YZr3 (Cmcm)
functional: r2SCAN
Re(ε) at 633 nm: -2.3
Im(ε) at 633 nm: 28

Cs2MgF4 (I4/mmm)
functional: HSE06
computed E_gap: 8.4 eV

Sm₂Fe₁₂P₇ (P6̄), neutral missing phosphorus atom, phosphorus-rich growth, 1e site at fractional coordinates 2/3, 1/3, 0
functional: r2SCAN
unrelaxed defect formation energy: 2.89 eV

Ba₃CdRuO₆ (R3̄c)
functional: r2SCAN
B/G ratio: 2.56
longitudinal sound velocity: 4.84 km/s
v_t: 2.45 km/s
Debye velocity: 2.75 km/s
θ_Debye: 324 K
minimum lattice thermal conductivity κ_min: 0.85 W/(m·K)

HfSiNO glass (atomic ratio Hf:Si:N:O = 18.2:18.2:18.2:45.5), selenium substituting for silicon, ⟨…⟩ over sites
functional: HSE06
remark: this method missed its lab check in oxides; a learned potential made the glass; only 3 of 6 sites gave a value
0 → -1 charge transition level above the valence band top, atoms fixed in the relaxed structure of charge state 0: 4.49 eV
unrelaxed charge transition level, energy below E_CBM, 0 → -1 in the 0 geometry: 0.03 eV

Fm-3m ZrB12(110) on Fd-3m La2Zr2O7(110)
functional: r2SCAN+rVV10
smallest cross-interface atomic separation: 1.37 Å
interfacial dipole: 1.21 eV

Y2FePt9 (P4/mmm)
functional: r2SCAN
plasma frequency ω_p: 3.90 eV
r.m.s. Fermi speed: 3.97 ×10⁵ m/s
ρλ: 14.4 ×10⁻¹⁶ Ω m²
lowest free-carrier plasma energy: 3.24 eV
maximum plasma frequency: 4.18 eV
resistivity scaling figure of merit ρλ for the best axis: 12.6 ×10⁻¹⁶ Ω m²

CuAuSi2 (P2/m)
functional: r2SCAN
bulk modulus: 99 GPa

C₁₇H₁₄S (P1̄)
functional: r2SCAN+rVV10
enthalpy of formation: 0.0 eV per atom

GaCr₃VTe₈ (R3m), at 600 kelvin
functional: r2SCAN+rVV10
remark: metallic, and in good metals electrons carry most of the heat; the lattice part leaves out scattering by electrons, so may be too high
lattice component of thermal conductivity (κ_l): 0.69 W/(m·K)
lattice thermal conductivity κ_l in the absence of isotopic disorder: 0.69 W/(m·K)
lattice thermal conductivity at a grain size of 100 nm: 0.58 W/(m·K)
lattice heat diffusivity: 0.45 mm²/s
volumetric heat capacity at constant volume: 1.53 MJ/(m³ K)
heat-capacity-weighted mean anharmonic linewidth relative to frequency (%): 4.5

Cs₂KMnCl₆ (I4/mmm)
functional: r2SCAN+U+rVV10
θ_CW: 5.4 K

selenium substituting for phosphorus at the Au(001)/InP(001) interface, areal density 1.43 × 10¹⁴ cm⁻²
functional: HSE06
remark: a lone dopant may differ; an idealized interface; the same calculation in r2SCAN failed its lab check on Si and Ge
Schottky barrier height for electrons, φ_Bn: 0.13 eV
SBH for holes: 1.22 eV

Rb2BiIO6 (Fm-3m), on the lattice of K2BiIO6
functional: evGW0@r2SCAN
computed E_gap: 2.9 eV

film of LaSn₃(100) on Zr₂Se(010)
functional: r2SCAN+rVV10
work of separation: 2.22 J/m2
smallest cross-interface atomic separation: 2.90 Å
ΔΦ (LaSn₃ relative to Zr₂Se): 0.77 eV

LaMgIn₅ (P4/mmm)
functional: r2SCAN
plasma frequency ω_p: 5.20 eV
r.m.s. Fermi speed: 9.18 ×10⁵ m/s
ρλ: 18.1 ×10⁻¹⁶ Ω m²
lowest free-carrier plasma energy: 5.15 eV
maximum plasma frequency: 5.30 eV
resistivity scaling figure of merit ρλ for the best axis: 16.1 ×10⁻¹⁶ Ω m²

Ti₆NbZn₅(001) (Cmmm), terminated by 3 Ti, with NbZn₂ beneath and, on the other side, terminated by 3 Zn, with 3 Ti beneath
functional: r2SCAN
mean specific surface energy: 1.88 J/m2
tensile surface stress averaged over both faces and all in-plane directions: 2.3 N/m

Hf2PdCu (P4/mmm)
functional: r2SCAN
N(E_F): 0.91 per eV per atom

Ba₆Os₂ON₆ (R3̄)
functional: r2SCAN
enthalpy of formation: -1.0 eV per atom

P6422 TaSi2(10-10) on P42/mnm ZnF2(110)
functional: r2SCAN+rVV10
smallest cross-interface atomic separation: 1.73 Å
interfacial dipole: -1.27 eV

LaCo₄B (P6/mmm), double counting: fixed, kelvin: 600
functional: PBEsol+DMFT at 600 K with a fixed double counting, paramagnetic
band gap of the paramagnetic state from DMFT: 0.0 eV
m*/m_band (DMFT): 2.30
DMFT-calculated electronic heat capacity coefficient per f.u.: 84.0 mJ/(mol K²)
largest dynamically screened local magnetic moment along a single axis in the paramagnetic phase (DMFT): 1.20 μ_B
largest instantaneous local magnetic moment along one axis from DMFT: 1.72 μ_B

C₁₈H₃₂CuN₂O₈P₂ (P1̄)
functional: r2SCAN+rVV10
magnitude of the Cu quadrupole coupling constant: 76.6 MHz
max. NQR freq. (Cu): 38.4 MHz
V_zz(P): 4.15 ×10²¹ V/m²
EFG asymmetry parameter η at the P site: 0.58

Cs₂SeS₂ (Cmc2₁)
functional: N12
directionally averaged hole effective mass (harmonic mean): 3.123 mₑ

C₈H₉CoNO₆(010) (P1̄), N-terminated, with H beneath
functional: r2SCAN+rVV10
mean in-plane tensile surface stress: 0.6 N/m

CuTi₂O₂(PO₄)₂ (P2₁/c)
functional: r2SCAN
rate of change of the band gap with pressure: 16.9 meV/GPa
computed volumetric deformation potential of the energy gap: -1.86 eV
computed a_V (lowest direct gap): -1.63 eV
fractional change in magnetic moment per fractional change in volume: 0.03
inverse volume compressibility: 110 GPa

Sm2Sn2O7 (Fd-3m)
functional: r2SCAN
averaged LO-phonon energy E_LO: 60 meV

fcc lithium
functional: MEAM (force field)
volume: 21 Å³ per atom
measured: volume = 21.35 Å³/atom (diffraction)

Ta2Nb3Ru (Cmmm)
functional: r2SCAN
unscreened Drude ħω_p: 5.67 eV
lowest bare plasma energy over all polarisations: 5.26 eV
lowest volume plasmon energy E_p: 22.57 eV
localized surface plasmon resonance quality factor −ε_1/ε_2 at 633 nm: 0.17
solar energy absorption of an opaque layer: 33 %
visible light transmittance of a 10 nm film: 15 %

Ba₂SrGe₂ (C2/c)
functional: r2SCAN
density ρ: 4.53 g/cm3
formation energy with respect to competing phases: 65 meV atom⁻¹
atomisation energy per atom: 3.35 eV per atom
electronic DOS g(E_F): 0.07 per eV per atom

Li2BaGeSe3S (Cm)
functional: r2SCAN+rVV10
centre of gravity of the occupied Se 4p states with respect to the top of the valence band: -1.73 eV
occupation n_3p per S atom: 5.0
centre of gravity of the occupied S 3p states with respect to the top of the valence band: -2.09 eV

Ti₃GaC (Cmcm)
functional: r2SCAN+SOC
density of states within about 0.4 eV of the Fermi energy: 0.615 states/eV per atom

film of monoclinic Ga₂O₃(100) on Na₂PtO₂(001)
functional: r2SCAN+rVV10
work of separation: 1.14 J/m2
smallest cross-interface atomic separation: 1.96 Å
interfacial dipole: 1.71 eV

Al₂TeSe₂ (I4₁md), tellurium-on-selenium antisite defect, under the most favorable growth conditions for the defect
functional: r2SCAN+rVV10 with HSE06 band edges
remark: further charges may be stable
E_form at the VBM (q = -4): 13.21 eV